At the PBEsol level, Ca<sub>2</sub>NF (calcium nitride fluoride) in R-3m (remark: without LO-TO splitting) shows a top optical phonon of 481 cm-1. At the r2SCAN level, zinc blende SiGe in F-43m (+3.6% [001]/[110] shear strain) (remark: without LO-TO splitting) shows a top optical phonon of 422 cm-1. Experiment gives Si0.5Ge0.5 (diamond-type random alloy, Fd-3m) a highest zone-centre phonon of 490 cm⁻¹ (film, 300 K, Raman scattering). At the HSE06 level, YRhAuCu in Pmmm (remark: without LO-TO splitting) shows a top optical phonon of 198 cm-1. According to PBEsol, LaCoPoO<sub>6</sub> in P312 ((0001) plane strained biaxially by +4.5%, remaining dimensions unchanged) (remark: without LO-TO splitting) has a top optical phonon of 584 cm-1. According to r2SCAN, ScNbPt<sub>2</sub>Sn<sub>2</sub> in Pmn2<sub>1</sub> (remark: without LO-TO splitting) has a top optical phonon of 262 cm-1. According to r2SCAN, AgScW<sub>2</sub>O<sub>8</sub> in C2/c (remark: without LO-TO splitting) has a top optical phonon of 908 cm-1. According to r2SCAN, KTlIn<sub>2</sub>Cl<sub>4</sub> in P2/m (remark: without LO-TO splitting) has a top optical phonon of 152 cm-1. At the r2SCAN level, RbY(SeO<sub>3</sub>)<sub>2</sub> in Pnma (remark: without LO-TO splitting) shows a top optical phonon of 864 cm-1. At the PBEsol level, BaSrAgBi in F-43m (+4.5% (111) biaxial strain) (remark: without LO-TO splitting) shows a top optical phonon of 104 cm-1. According to rigid-ion Morse (force field), CuAlSn<sub>2</sub>O<sub>6</sub> in R3 (P = 8 GPa) (remark: without LO-TO splitting) has a top optical phonon of 858 cm-1. According to PBEsol, Ti<sub>6</sub>Cd<sub>2</sub>Cu in Fmmm (under uniaxial strain of +2.25% in the [010] direction) (remark: without LO-TO splitting) has a top optical phonon of 278 cm-1. According to r²SCAN+D3(BJ)-ATM, Ba3P2S8 in R-3m (remark: without LO-TO splitting) has a top optical phonon of 573 cm-1. At the HSE06 level, W<sub>2</sub>CoNi in Pmm2 (at the lattice parameters of W<sub>2</sub>RuNi) (remark: without LO-TO splitting) shows a top optical phonon of 233 cm-1. At the rVV10 level, H2HgF4 in C2/m (at 1.5 GPa) (remark: doubtful: two programs disagree under rVV10; without LO-TO splitting) shows a top optical phonon of 2454 cm-1. At the PET-OMat-S (machine-learned potential) level, Mn<sub>12</sub>Si<sub>5</sub> in R32 (remark: without LO-TO splitting) shows a top optical phonon of 434 cm-1. At the rVV10 level, HfSnS4 in P3m1 (+1.5% uniaxial strain along [1-100]) (remark: without LO-TO splitting) shows a top optical phonon of 331 cm-1.